orthorhombic TeSeO6 (space group Pnn2); r²SCAN; static εr 11
Cd5Be2S6Se (space group R3m); PET-OMat-S+D3(BJ) (machine-learned potential); V/N 22 Å³/atom
cubic Rh2Cu3CaGe2O12 (space group Pn-3); r²SCAN; V/N 10 Å³/atom
amorphous silicon lanthanum scandium oxynitride (La/(Si+La+Sc) = 0.27, Sc/(Si+La+Sc) = 0.1, N/(N+O) = 0.2); a learned potential; density 3.872 g/cm^3; number density 72.310 atoms/nm³; average cation coordination 5.029
tetragonal Ga2ZnIr2TiLi2 (space group P-4m2); r²SCAN; reflectivity at 450 nm 51 %; reflectivity at 550 nm 52 %; reflectivity at 633 nm 45 %; reflectivity at 650 nm 43 %
Cs2CeI2Br4 (space group I4/mmm); r2SCAN+rVV10; E_hull 16 meV atom⁻¹; atomization energy per atom 3.49 eV per atom; density 4.51 g/cm^3; E_form (SOC) -1.848 eV per atom
triclinic vanadium dioxide fluoride (space group P1); HSE; calculated electronic band gap 3.2 eV
monoclinic Ag-Cu compound AgCu9(010) (space group C2/m), 5.4 Å slab; PET-MAD-S 1.6 (machine-learned potential); γ_surf 1.6 J/m2
trigonal Mg3SbAs (space group P3m1), temperature: 600, bands: hse06, carriers: electrons, doping: 19; AMSET without the carriers' screening of phonons (r2SCAN's bands fitted to HSE06's, with spin-orbit coupling); electron mobility at 600 K (AMSET) 51 cm²/(V s); electron mobility μe at 600 K along the second-highest-mobility axis (AMSET) 52 cm²/(V s); POP share of the total electron scattering rate at 600 K (pure crystal) 84 %; electron POP scattering rate at 600 K (undoped crystal) 112.1 per ps; μe (n = 10¹⁹ cm⁻³, 600 K, AMSET) 48 cm²/(V s); electrical conductivity at an electron concentration of 10¹⁹ cm⁻³ and 600 K (AMSET) 76 S/cm
Rb2ReF7 (space group C2/c); r²SCAN; net magnetic moment μ 0.0 μ_B/atom
monoclinic Ba-Ag-Sn compound BaAg2Sn2 (space group C2/m); r²SCAN; unscreened Drude plasma frequency ħω_p 5.14 eV; minimum unscreened plasma energy over polarizations 4.64 eV; lowest-energy plasmon 10.11 eV; solar absorptance at zero transmittance 47 %; visible light transmittance of a 10 nm film 33 %; width of the photon-energy range with hyperbolic dispersion 0.00 eV
triclinic Li3KSiS4 (space group P-1); r²SCAN; E_hull 0.0 meV atom⁻¹; atomization energy per atom 3.82 eV per atom; density 1.92 g/cm^3
orthorhombic C6H2Br2N2O (space group P212121), under 1 GPa; PET-OMat-S+D3(BJ) (machine-learned potential); frequency of the lowest Γ-point optical mode (negative values denote imaginary frequencies) 14.71 cm^-1
orthorhombic ScSeAt (space group Pmmn); r2SCAN shifted to the HSE06 gap + SOC; static index of refraction (electronic only) 2.67; high-frequency dielectric constant 7.12; n(589 nm) 3.32; zero-frequency electronic birefringence Δn(0) 0.232; birefringence at 589 nm 0.606; E_onset (direct absorption, α = 1/μm) 1.80 eV
Pd2AlSn4 (space group R-3m); r²SCAN; Pd 4d orbital occupancy per atom 9.3; band center ε_4d − EF of occupied Pd states -3.90 eV; Al 3p orbital occupancy per atom 2.1; band center ε_3p − EF of occupied Al states -4.22 eV; Sn 5s orbital occupancy per atom 1.4; band center ε_5s − EF of occupied Sn states -7.26 eV
rock-salt cadmium monosulfide (space group Fm-3m); r²SCAN; V/N 20 Å³/atom [measured: CdS (F-43m): volume = 24.81 Å³/atom (diffraction)]
tetragonal Sc-Fe-Ru compound Sc4FeRu3 (space group I4/mmm); r²SCAN; density 6.77 g/cm^3
orthorhombic YPS(101) (space group Pnma), terminated by Y over Y and S, from the bulk band edges; r²SCAN; surface IP 4.1 eV
orthorhombic strontium copper scandium sulfide (SrCuScS3) (space group Cmcm); r2SCAN + SOC (remark: The undoped crystal's own electrons and holes change the coefficient by 10 μV/K or more up to 10¹⁸ per cm³ at 900 K, and the second set's often at heavier doping and lower temperature too. Those values hang on the gap, and on giving electrons and holes the same relaxation time. r2SCAN usually makes a gap too narrow); intrinsic σ/τ at 600 K 6.5e-05 ×10¹⁸ per Ω m s; intrinsic σ/τ at 900 K 0.0052 ×10¹⁸ per Ω m s
monoclinic bismuth scandium molybdenum oxide (Bi3ScMo2O12) (space group C2/c); HSE; net magnetic moment μ 0.0 μ_B/atom
AgSbSe2 (space group C2/c); r2SCAN+rVV10; band gap pressure coefficient -297 meV/GPa; calculated band-gap deformation potential dE_g/d ln V 7.91 eV; B 26.6 GPa
LaAl (space group Cmcm); r²SCAN; resistivity–mean free path product along the worst axis 55.3 ×10⁻¹⁶ Ω m²
amorphous Si41Ca30Al29 oxynitride with 29% N; r²SCAN (remark: a learned potential made the glass); zero-frequency dielectric constant 10.023
K2ZnGe2O6 (space group C2221); r²SCAN; average on-site IFC (K) 35 N/m; average on-site IFC (Zn) 187 N/m; average on-site IFC (Ge) 597 N/m; average on-site IFC (O) 250 N/m
rhombohedral Ta-V-Mn compound Ta2V3Mn (space group R-3m), constrained to the Zr2V3Mn lattice; HSE; frequency of the lowest Γ-point optical mode (negative values denote imaginary frequencies) 131.5 cm^-1
a-Sn0.51In0.23Hf0.17Zn0.09O1.795; r2SCAN+rVV10 (remark: a learned potential made the glass); amorphous limit of thermal conductivity (Cahill–Pohl) at 300 K 0.92 W m⁻¹ K⁻¹; Cahill–Pohl κ_min(T → ∞) 1.0 W m⁻¹ K⁻¹; longitudinal sound velocity vl 4.99 km s⁻¹; shear wave speed 2.55 km s⁻¹
CuPt-ordered GaAlAs2 (space group R3m), As on Ga's site; r2SCAN with HSE06 band edges; zero-phonon line for hole capture in charge state 0 0.94 eV; dFC (hole capture, initial charge state 0) 0.14 eV; average phonon energy ⟨ħω⟩ for hole trapping at a defect of charge 0 28 meV; Huang–Rhys factor (lower bound) for hole capture in the 0 charge state 4.9; classical hole capture barrier (q = 0) 1.19 eV; Eem (radiative h⁺ capture, initial charge 0) 0.80 eV
cubic rubidium hexafluorotitanate(IV) (space group Fm-3m), free holes; HSE06 + SOC (remark: The holes are so heavy that they may hop rather than move in bands, which the calculation assumes); peak thermoelectric power factor per relaxation time at 300 K 15 ×10¹⁰ W/(m K² s); peak thermoelectric power factor per relaxation time at 600 K 12 ×10¹⁰ W/(m K² s); peak thermoelectric power factor per relaxation time at 900 K 10 ×10¹⁰ W/(m K² s)
triclinic C18H18ClFeN (space group P-1); r²SCAN; electronic band gap at the r2SCAN level without SOC 3.11 eV
zinc-blende magnesium telluride, neutral magnesium vacancy defect (v_Mg), under magnesium-rich conditions; r2SCAN+rVV10; formation energy before geometry optimization 4.62 eV; total magnetic moment change ΔM 2 μ_B
cubic strontium chromium tantalum oxide (Sr2CrTaO6) (space group Fm-3m), (111) facet, terminated by half a plane of Cr over SrO3; r2SCAN+U; local magnetic moment of the topmost Cr atoms 2.03 μ_B
Mg3MnO4 (space group I4/mmm); r2SCAN+U; E_hull 24 meV atom⁻¹; density 4.06 g/cm^3